Computed values

BaRu2O8 (11-1) surface (space group C2/m, monoclinic) by DFT-r2SCAN → workfunction 6.13 eV
CsRbAu2Te2Se4 (space group C2, monoclinic) by OFR2 → hole effective mass m_h* harmonically averaged over directions 0.693 m_e
hafnium vanadate (space group Pa-3, cubic), hole transport by HSE06+SOC (remark: The holes are so heavy that they may hop rather than move in bands, which the calculation assumes) → thermopower S with 1e+18 carriers/cm³ at 600 K 807 uV/K, thermopower S with 1e+19 carriers/cm³ at 600 K 608 uV/K, thermopower S with 1e+20 carriers/cm³ at 600 K 410 uV/K, thermopower S with 1e+21 carriers/cm³ at 600 K 207 uV/K
NaLiNi2O4 (space group P-1) by optB86b-vdW (remark: doubtful: it includes the strain energy of another functional's geometry) → alloy formation enthalpy from the P21/c parent compounds NaNiO2 and LiNiO2 17.33 meV per atom
amorphous Hf0.9Zn0.1O1.38N0.35 gate dielectric on GaN by r2SCAN with hybrid band edges (remark: a learned potential made the glass) → hole tunneling barrier 0.124 eV
paramontroseite vanadium(IV) oxide, +2.4% biaxial strain in the (010) plane by HSE12s → average volume per atom 11.1 Å³/atom; vs expt.: unstrained VO2 (Pnma): volume 11.21 Å³/atom (diffraction)
Zr2MoPd (space group P4/mmm, tetragonal) by PET-MAD-S 1.6 (machine-learned potential) → lowest ω_opt(Γ) (< 0 if imaginary) 101.8 1/cm
LaYMn2Os2P4 (space group C222, orthorhombic) by vdW-DF3-opt2 → average volume per atom 15.8 Å³/atom
ZnFeF5 (space group P-1) by r2SCAN+U → mean Bader charge on zinc atoms 1.56 e, mean Bader charge on iron atoms 2.17 e, mean Bader charge on fluorine atoms -0.75 e
BiMg2O4 (space group P2221) by DFT-r2SCAN → net spin moment 0.00 μB/atom
AgCu2AsTe4 (space group I-42m, tetragonal) by DFT-PBEsol → D(E) averaged from about 0.2 eV below to about 0.2 eV above E_F 0.307 states/eV per atom, isotropic shear modulus μ (Hill approximation) 17.67 GPa, E_Hill 48.01 GPa, elastic stiffness coefficient c11 72.46 GPa, elastic stiffness coefficient c12 51.61 GPa, elastic stiffness coefficient c13 48.31 GPa
Fm-3m Au(111) on Pnnm InS(010) by r2SCAN+rVV10 (remark: this method failed a lab check: work of separation) → work of interfacial separation 1.18 J/m²